First-principles data

With HSE, we obtain for PtSeO4 (space group Cmcm) (at p = 7.5 GPa) a volumetric strain of -6.681 %.

With r²SCAN, we obtain for the 121Sb Mössbauer spectrum of NiRuSbO6 (space group P-31c) a chemical isomer shift of antimony with respect to InSb of 7.05 mm/s, a signed quadrupole coupling constant (QCC) of Sb of -2.41 mm/s, an EFG V_zz (Sb) of 5.49 ×10²¹ V/m² and an asymmetry parameter of the electric field gradient at Sb of 0.25.

With DFT-LDA, we obtain for permingeatite (Cu3SbSe4) an atomic volume of 21.4 Å³ per atom. Measurements on it find a volume of 22.59 Å³/atom (diffraction).

Calculations on La6ZnIn2 (space group P-62m) with r²SCAN yield a mass density of 6.40 g/cm³.

Calculations on Mg4ZnS3Se2 (space group R3m) (biaxial ε_∥ = -1%, (0001) plane) with r²SCAN yield a static dielectric constant κ of 6.9.

Calculations on Sr2MgRh4P3 (space group P-4m2) with r²SCAN yield a C11 of 186 GPa, a C12 of 91.9 GPa, a C13 of 100 GPa, a C33 of 187 GPa, a C44 of 61.8 GPa and a C66 of 67.4 GPa.

With r2SCAN with HSE06 band edges, we obtain for Se on the P site (SeP) in BaSi2P2 (space group P42mc) a charge-state transition level (0/+) referenced to the VBM of 1.30 eV and a charge-state transition level (0/+) under the CBM of 0.04 eV.

Calculations on CdSe2O5 (space group C2/c) with r2SCAN+rVV10 yield a net magnetization of 0.00 μB per atom.

Calculations on TlCrO4F (space group C2/m) with HSE yield a calculated smallest valence-to-conduction band separation at the same k-point of 3.37 eV, a calculated band gap with SOC of 3.21 eV and a calculated smallest same-k valence-to-conduction gap with SOC of 3.38 eV.

Calculations on LaVNiP2 (space group I-4m2) with r²SCAN yield a 5d-projected local density of states at the Fermi level per eV per lanthanum atom of 0.41, a 4f-projected local density of states at the Fermi level per eV per lanthanum atom of 0.069, a 3d-projected local density of states at the Fermi level per eV per vanadium atom of 0.50, a 3d-projected local density of states at the Fermi level per eV per nickel atom of 0.27 and a 3p-projected local density of states at the Fermi level per eV per phosphorus atom of 0.093.

With r²SCAN, we obtain for Ni2PdTe2 (space group C2/c) an absorption cross section per unit volume of a small sphere in water from 400 to 700 nm of 22 μm²/μm³ and an absorption cross section per unit volume of a small sphere in water from 700 to 1350 nm of 5.1 μm²/μm³.

With AMSET without the carriers' screening of phonons (r2SCAN's bands fitted to HSE06's, with spin-orbit coupling), we obtain for AuSbS (space group Pca21) an AMSET-calculated electron mobility μ_e at 600 K of 136 cm2/V·s, a maximum n-type power factor at 600 K (AMSET) of 25.0 μW/(cm K²), an AMSET thermopower at n = 10¹⁹ cm⁻³ and T = 600 K of -319 uV/K, a maximum n-type thermoelectric figure of merit at 600 K for an assumed κ_L of 0.98, an electron drift mobility along the second-best axis at T = 600 K from AMSET of 112 cm2/V·s and an intrinsic electron–polar-phonon scattering rate at 600 K of 30.3 per ps.

Calculations on Ti6IrN (space group P-1) with r²SCAN (remark: metallic, and in good metals electrons carry most of the heat) yield a Pugh's ductility index (B/G) of 1.90, a longitudinal speed of sound of 6.25 km s⁻¹, a shear wave velocity of 3.47 km s⁻¹, an average sound velocity of 3.87 km s⁻¹, a Debye temperature θ_D of 469 K and a minimum lattice thermal conductivity of 1.2 W/(m·K).

Calculations on BaIr4In6 (space group I-42m) with PET-MAD-S 1.6 (machine-learned potential) (remark: without LO-TO splitting) yield a highest-frequency Γ mode without LO–TO splitting of 208 cm^-1.

Calculations on K2YbMgBi2 (space group P-4m2) (at a temperature of 300 K) with r2SCAN+rVV10 yield a third- to second-order force ratio F_3/F_2 in percent at classical thermal displacements of 21, a percent 4-phonon contribution to τ⁻¹ of heat-carrying phonons of 8 and a coherence contribution to lattice thermal conductivity in percent of 3.

With DFT-LDA, we obtain for AsInS2 (space group R3m) (remark: doubtful: it relaxed to a cell whose proportions differ from the given one's by over 8%) a G_VRH of 22.37 GPa, a Young's modulus (Voigt–Reuss–Hill average) of 56.89 GPa, a C11 of 77.57 GPa, a C12 of 27.01 GPa and a C13 of 25.77 GPa.